Simulation summary

At the HSE06 level, CaCuO2 (space group P21/m) shows a magnitude of the largest Cu magnetic moment within atomic spheres of 0.67 Bohr magnetons. Measurements on CaCuO2 (P4/mmm) find an ordered moment of 0.51 μB (for Cu).

According to r²SCAN, the neutral oxygen interstitial in rock-salt tantalum carbide (space group Fm3̄m) (periodic cell with 32 atoms) has a density of states N(E) averaged over approximately EF ± 0.4 eV of 0.280 states/eV per atom.

At the r²SCAN level, alpha-BaZr(PO4)2 (space group C2/m) shows a shortest P–O distance of 1.51 Å, a shortest Zr–O distance of 2.03 Å and a shortest Ba–O distance of 2.82 Å.

At the r2SCAN+rVV10 level, BaCa2EuSb2O (space group I4mm) shows a shortest Ca–O distance of 2.40 Å, a shortest Eu–O distance of 2.49 Å, a shortest Ba–O distance of 3.24 Å and a shortest Ca–Sb distance of 3.28 Å.

At the r²SCAN level, GaLa₂Mg (space group Cmcm) shows an electron occupation of the 5d subshell per lanthanum atom of 2.4, a La 5d-band center vs. EF (occupied states) of -1.32 eV, an electron occupation of the 4f subshell per lanthanum atom of 0.1, a La 4f-band center vs. EF (occupied states) of -0.87 eV, an electron occupation of the 4s subshell per gallium atom of 1.3 and a Ga 4s-band center vs. EF (occupied states) of -6.08 eV.

According to r²SCAN, AlNiSi₂Sr (space group I4̄m2) has an elastic stiffness C11 of 169 GPa, an elastic stiffness C12 of 52.2 GPa, an elastic stiffness C13 of 53.7 GPa, an elastic stiffness C33 of 177 GPa, an elastic stiffness C44 of 74.7 GPa and an elastic stiffness C66 of 53.4 GPa.

According to r²SCAN, the Au 4f level in γ2-AuZn₃ (reference: gold, in space group 225) has an EB referred to the Fermi level of 85.18 eV, a core-electron binding energy shift (ΔCEBE) of 1.18 eV, an initial-state contribution to the core-level shift of 1.24 eV and a final-state screening contribution to the chemical shift of -0.06 eV.

At the r2SCAN with HSE06 band edges level, a silicon substitutional on nitrogen in α-germanium nitride (6c position, (x, y, z) = (0.0, 0.68, 0.04), μi fixed by equilibrium with the crystal's decomposition products) shows an E_form (EF at midgap) of 6.92 eV.

According to r2SCAN+rVV10, cesium telluride (space group I4̄2d) has a ρ of 3.59 g/cm3, a decomposition energy (negative if stable) of 81 meV/atom and a crystal binding energy relative to isolated atoms of 2.53 eV/atom. As measured, Cs2Te (Pnma) has a density of 4.3 g/cm³ (pycnometric).

According to r2SCAN+rVV10 with HSE06 band edges, Fm-3m Na2Te(111) on Fm-3m Li2Se(111) has a valence band offset Ev(Na₂Te) − Ev(Li₂Se) of 0.51 eV and a conduction band offset Ec(Na₂Te) − Ec(Li₂Se) of -0.44 eV.

According to r²SCAN, Au12Zn3Cu (space group Im-3m) (-1.2% biaxial strain in the (001) plane) has a volume per atom of 16 Å^3/atom.

According to r²SCAN, Ga₃Nb₂Zn₃ (space group Pmmm) has a formation energy of -0.3 eV/atom.

At the r2SCAN+rVV10 with HSE06 band edges level, the SrTiO₃(110) (Pm3̄m)/MoO₃(100) (Pnma) interface shows a valence band offset Ev(SrTiO₃) − Ev(MoO₃) of 2.15 eV and a conduction band offset Ec(SrTiO₃) − Ec(MoO₃) of 2.28 eV.

According to r2SCAN+U, rubidium ferrite (space group P2₁) has a largest atomic magnetic moment of 3.71 Bohr magnetons, a saturation magnetization of 0.00 T and a ferromagnetic stabilization energy relative to the lowest competing magnetic order of -297 meV per magnetic atom. In experiments on RbFeO2 (Pbca), the ordered moment is 3.925 μB (for Fe, neutron powder diffraction).

At the r2SCAN+U level, Cu₂Mn₃O₂₄P₆V (space group P1) shows a computed min. direct gap of 0.66 eV.

According to r²SCAN, AlMg₂PaS₆ (space group R3) has a formation energy of -1.5 eV/atom.

At the r²SCAN level, barium cyanamide (space group Pnma) shows an energy offset between the first and second valence bands of 0.00 eV.

At the HSE06 + SOC level, p-type conduction in romarchite (tin monoxide) shows a (PF/τ)_max (300 K) of 7.2 ×10¹⁰ W/(m K² s), a (PF/τ)_max (600 K) of 18 ×10¹⁰ W/(m K² s) and a (PF/τ)_max (900 K) of 30 ×10¹⁰ W/(m K² s).

According to r²SCAN, Ni₇Pd (space group P6̄m2) has a formation energy of 0.1 eV/atom.

According to r²SCAN, TiP2S6 (space group Fdd2) (remark: without LO-TO splitting) has a maximum zone-center phonon frequency (no LO-TO splitting) of 619 1/cm.

According to GGA-PBEsol, LaPdPt₄ (space group F4̄3m) has an incompressibility of 190 GPa.

According to rVV10, cubic zinc selenide has a formation energy of -0.7 eV/atom. As measured, it has a formation enthalpy of -0.8457 eV/atom (zincblende, 300 K).

According to r²SCAN, AsCuNa₂ (space group Cmcm) has an elastic stiffness C11 of 72.4 GPa, an elastic stiffness C12 of 8.0 GPa, an elastic stiffness C13 of 7.6 GPa, an elastic stiffness C22 of 71.4 GPa, an elastic stiffness C23 of 34.0 GPa and an elastic stiffness C33 of 68.3 GPa.

At the r2SCAN+rVV10 level, C₃H₇ClFN (space group P2₁/c) shows an energy above the ground-state hull of 226 meV/atom, a crystal binding energy relative to isolated atoms of 3.98 eV/atom and a ρ of 1.61 g/cm3.

According to r²SCAN, silver tetrafluoroborate (space group I4̄) has a formation energy of -2.5 eV/atom.

According to GGA-PBEsol, ordered Mg₀.₅Zn₀.₅Se (space group P6̄m2) (+3% strain applied along the [0001] axis) (remark: without LO-TO splitting) has a maximum zone-center phonon frequency (no LO-TO splitting) of 332 1/cm.

According to HSE06, HgMg₂PbTe₄ (space group P2/m) has a formation energy of -0.6 eV/atom.

According to r²SCAN, CaO₅Ti₂ (space group Cmcm) has an energy offset between the first and second valence bands of 0.37 eV.

According to r2SCAN+rVV10 shifted to the HSE06 gap, Pb2As3O6Cl (space group Pnma) has a direct absorption onset at α = 1 μm⁻¹ of 4.64 eV, a computed absorption onset relative to the band gap of 0.09 eV, a direct absorption onset at α = 10 μm⁻¹ of 5.07 eV, a linear absorption coefficient (direct transitions, 589 nm) of 0.00 per μm and a η_max of an ideal 0.5 μm thick solar cell (direct transitions only) of 0.0 %.

At the r2SCAN+rVV10 with HSE06 band edges level, Fd-3m Ge(100) on Amm2 BaTiO3(100) shows a valence band offset Ev(Ge) − Ev(BaTiO₃) of 3.21 eV and a conduction band offset Ec(Ge) − Ec(BaTiO₃) of 0.37 eV. When the interface of Ge with BaTiO3 is measured, the conduction band offset is 0.1 eV (in size, approximate; epitaxial a-axis film on Ge with half-monolayer Sr template).

According to AM05, ordered GaP₀.₆As₀.₄ (space group C2) has a formation energy of -0.4 eV/atom.

At the r2SCAN with HSE06 band edges level, a cobalt substitutional on aluminum in ordered Al₂CSe₀.₅S₀.₅ (space group I4̄) shows a number of unpaired spins in charge state +2 of 2, a number of unpaired spins in charge state +1 of 3, a number of unpaired spins in charge state 0 of 4 and a number of unpaired spins in charge state -1 of 3.